Task: estimate the r²SCAN result for SrPtGe (Pnma) (no spin).
Answer: density 9.12 g/cm³, cohesive energy 4.64 eV/atom and states at Fermi level 0.49 per eV per atom

Task: estimate the MACE-MPA-0 (machine-learned potential) result for D022 titanium trialuminide (+2% uniaxial strain along [110]).
Answer: energy relative to the unstrained cell 5.080 meV/atom and uniaxial stress, positive in tension 5.057 GPa

Task: estimate the r²SCAN+rVV10 result for CsTl₂BrF₂ (P3̄m1).
Answer: net moment 0.00 μB per atom

Q: What does r²SCAN give for Fe₂Si (diiron silicide) (Cmcm)?
A: The energy of formation is -0.14 eV per atom.
Experimentally, Fe2Si (phase not stated) has a formation enthalpy of -77.9 kJ/mol.

Task: estimate the GGA-PBE result for Ag2BaGeS4 (I-42m).
Answer: density 4.74 g/cm³, energy above competing phases -34 meV/atom and cohesive energy 3.65 eV/atom
Experimentally, Ag2BaGeS4 (I-42m) has a density of 4.898 g/cm³ (tetragonal, calculated from X-ray cell).

Q: What does LDA give for ordered W₀.₇₅Mo₀.₂₅Te₂ (P6̄m2) (-3% biaxial strain in the (0001) plane)?
A: The mean electron mass is 0.39 electron masses.

Q: What does r²SCAN give for Ti₃Ni₄Sb₄ (I4̄2m)?
A: The density is 7.16 g/cm³, the energy above competing phases is -130 meV/atom and the cohesive energy is 4.52 eV/atom.

Q: What does PBE0@PBE give for CdCS₃ (R3̄c)?
A: The calculated band gap is 2.26 eV.

Q: What does GGA-PBE give for ThAu₂Si₂ (I4/mmm) (no spin)?
A: The density is 11.68 g/cm³, the cohesive energy is 4.86 eV/atom and the states at Fermi level is 0.33 per eV per atom.

Q: What does r²SCAN give for AuInS₂ (R3̄m)?
A: The volume is 23.9 Å³ per atom.

Q: What does r²SCAN give for BaReO₄Cl (I4̄)?
A: The net moment is 0.00 μB per atom.

Task: estimate the r²SCAN+rVV10 result for Li₂NiO₂ (Immm).
Answer: density 3.81 g/cm³, energy above competing phases -13 meV/atom and cohesive energy 4.47 eV/atom

Task: estimate the r²SCAN result for GdNiAl (P-62m) (remark: the magnetic order is undecided).
Answer: net moment 2.45 μB per atom

Task: estimate the DD-r²SCANH with spin-orbit coupling result for RbCuBr₂ (P4₂/m).
Answer: calculated band gap 5.32 eV

Q: What does vdW-DF2 give for auricupride (AuCu₃) (at 8 GPa)?
A: The volume is 14.0 Å³ per atom.
As measured, AuCu3 (Pm-3m) at ambient pressure has a volume of 13.08 Å³/atom (diffraction).

Task: estimate the r²SCAN+rVV10 result for ordered AtI₀.₅Cl₀.₅ (Pm).
Answer: density 5.93 g/cm³

Task: estimate the the Bethe-Salpeter equation (on r²SCAN's bands) result for TlPbBiF₆ (P3m1).
Answer: binding energy of the lowest singlet exciton by the Bethe-Salpeter equation 0.653 eV, height of the first bright exciton above the lowest singlet 0.000 meV, total oscillator strength of the first bright exciton 1.29 per nm³ and best-polarised oscillator strength of the first bright exciton 1.9 per nm³

Q: What does PET-OMAD-S (machine-learned potential) give for perovskite potassium magnesium hydride?
A: The longitudinal speed of sound in a polycrystal is 6.667 km/s, the transverse speed of sound in a polycrystal is 4.262 km/s and the elastic Debye temperature is 599.4 K.

Q: What does r²SCAN+rVV10 give for Sr₂OI₂ (Ibam)?
A: The change of the mean refractive index with pressure is 21.28 10⁻³ per GPa, the largest stress-optic coefficient is 6.75 per TPa, the largest acousto-optic figure of merit for longitudinal sound is 24.1 10⁻¹⁵ s³/kg and the largest Brillouin figure n⁷p²/ρv is 252.6 10⁻⁹ m² s/kg.

Task: estimate the r²SCAN result for LiLuOF₂ (Pnma).
Answer: density 6.66 g/cm³ and cohesive energy 5.81 eV/atom

Task: estimate the r²SCAN+rVV10 result for NaNbSe₂ (P6̄m2).
Answer: density 5.60 g/cm³, energy above competing phases 31 meV/atom and cohesive energy 4.50 eV/atom

Q: What does DD-r²SCANH with spin-orbit coupling give for LaBi₂TaO₇ (Imma)?
A: The calculated band gap is 2.57 eV.

Task: estimate the r²SCAN result for Y₂Pt₂In (C2/c) (no spin).
Answer: volume 21.9 Å³ per atom

Q: What does r²SCAN+U give for NiFeO(AsO4) (C2/c)?
A: The lead of parallel spins over the best other order is -58 meV per magnetic atom.